First-principles data

Calculations on FeHC5O4 [C2/m] with DFT-HSE06 yield a computed least direct gap of 1.53 eV.

Calculations on NiAsO2 [P1] with DFT-HSE06 yield a computed least direct gap of 2.17 eV.

With DFT-HSE06, we obtain for TaTcIrAl [F-43m, No. 216] a computed least direct gap of 1.03 eV, a computed band gap with spin-orbit coupling of 0.31 eV and a computed least direct gap with spin-orbit coupling of 0.95 eV.

Calculations on cotunnite-type lead dibromide with DFT-PBE yield a computed least direct gap of 2.91 eV. Experiment gives PbBr2 (Pnma) a band gap of 4.23 eV (from exciton spectrum).

Calculations on BiTiNbO6 [P1, No. 1] with DFT-HSE06 yield a computed least direct gap of 3.77 eV and a computed band gap with spin-orbit coupling of 3.40 eV.

Calculations on NaAB (NaBNH5) [Pbca, No. 61] with DFT-HSE06 yield a computed least direct gap of 5.76 eV and a computed band gap with spin-orbit coupling of 5.55 eV.

With DFT-HSE06, we obtain for Na3Nd2TbS6 [C2/m, No. 12] (remark: 4f levels left out) a computed least direct gap of 3.40 eV.

Calculations on PbUTe2O8 [P21/c, No. 14] with DFT-HSE06 yield a computed least direct gap of 3.51 eV, a computed band gap with spin-orbit coupling of 3.27 eV and a computed least direct gap with spin-orbit coupling of 3.34 eV.

With DFT-HSE06, we obtain for CsNa2CrO4 [I-42m, No. 121] a computed least direct gap of 2.58 eV.

Calculations on Sr3CoNbO7 [Cm] with DFT-HSE06 yield a computed least direct gap of 1.99 eV.

With DFT-HSE06, we obtain for Zr2N2S [P-3m1, No. 164] a computed least direct gap of 2.61 eV and a computed band gap with spin-orbit coupling of 1.42 eV. As measured, Zr2N2S (P63/mmc) has an optical gap of 2.9 eV (film, nanostructure, 99 nm, ellipsometry).

Calculations on Y2SiS5 [P21/c] with DFT-HSE06 yield a computed least direct gap of 3.46 eV and a computed band gap with spin-orbit coupling of 3.32 eV.

With DFT-HSE06, we obtain for GaB4As5 [C2, No. 5] a computed least direct gap of 1.74 eV.

With DFT-HSE06, we obtain for LaGaSe2 [R-3m, No. 166] a computed least direct gap of 2.12 eV.

With DFT-HSE06, we obtain for MgAlON [Pca21, No. 29] a computed least direct gap of 4.33 eV and a computed band gap with spin-orbit coupling of 4.33 eV.

Calculations on hafnium zirconate (HfZrO4) [I41md, No. 109] with DFT-r2SCAN yield a computed least direct gap of 4.90 eV and a computed band gap with spin-orbit coupling of 4.82 eV.

With DFT-HSE06, we obtain for TlBSe3 [Cc, No. 9] a computed least direct gap of 2.13 eV.

Calculations on NaTl2ScCl6 [P21/c] with DFT-HSE06 yield a computed least direct gap of 4.81 eV, a computed band gap with spin-orbit coupling of 4.63 eV and a computed least direct gap with spin-orbit coupling of 4.75 eV.

Calculations on Na2HfS3 [Fddd] with DFT-HSE06 yield a computed least direct gap of 3.02 eV, a density of 4.29 g/cm³ and an energy above competing phases of 7 meV/atom.

With DFT-HSE06, we obtain for Ga(SeO4)F [Pnma, No. 62] a computed least direct gap of 4.90 eV and a density of 4.29 g/cm³.

Calculations on YbBeF4 [P21/c] with DFT-HSE06 yield a computed least direct gap of 3.17 eV, a computed band gap with spin-orbit coupling of 2.52 eV and a computed least direct gap with spin-orbit coupling of 2.52 eV.

With DFT-HSE06, we obtain for CsTlZnSiTe4 [Fdd2, No. 43] a computed least direct gap of 2.43 eV, a computed band gap with spin-orbit coupling of 1.83 eV, a density of 4.91 g/cm³ and an energy above competing phases of 30 meV/atom.

Calculations on CsK2BO3 [Pmmn, No. 59] with DFT-HSE06 yield a computed least direct gap of 4.57 eV and a computed band gap with spin-orbit coupling of 4.45 eV.

Calculations on diarsenic trisulfide (As2S3) [Pnma, No. 62] with DFT-HSE06 yield a computed least direct gap of 1.91 eV and a computed band gap with spin-orbit coupling of 1.79 eV. As measured, As2S3 (amorphous) has an optical gap of 2.35 eV. As measured, As2S3 (phase not stated) has a smallest direct gap of 2.8 eV (single crystal, absorption).

With DFT-HSE06, we obtain for Sr3Ir2O9 [R-3c, No. 167] a computed least direct gap of 2.24 eV.

With DFT-HSE06, we obtain for Hg3O(AsO4) [P21/c, No. 14] a computed least direct gap of 2.69 eV, a computed band gap with spin-orbit coupling of 2.63 eV and a computed least direct gap with spin-orbit coupling of 2.69 eV.

With DFT-HSE06, we obtain for Ba2AlSbTe2 [Pnma, No. 62] a computed least direct gap of 0.92 eV and a computed band gap with spin-orbit coupling of 0.83 eV.

Calculations on quadruple perovskite TmCu3Fe4O12 with r2SCAN+U (remark: 4f levels left out) yield a computed least direct gap of 0.94 eV.

With r2SCAN+rVV10, we obtain for Sb2OSe2 [C2/m] a computed least direct gap of 1.17 eV and a computed band gap with spin-orbit coupling of 1.04 eV.

Calculations on YGaF6 [C2/m] with r2SCAN+rVV10 yield a computed least direct gap of 7.09 eV.

With DFT-HSE06, we obtain for NaZnZr2F11 [C2/m, No. 12] a computed least direct gap of 8.28 eV and a computed band gap with spin-orbit coupling of 8.22 eV.

With DFT-HSE06, we obtain for HgRh2Se4 [Fd-3m, No. 227] a computed least direct gap of 1.14 eV, a computed band gap with spin-orbit coupling of 0.79 eV and a computed least direct gap with spin-orbit coupling of 1.01 eV.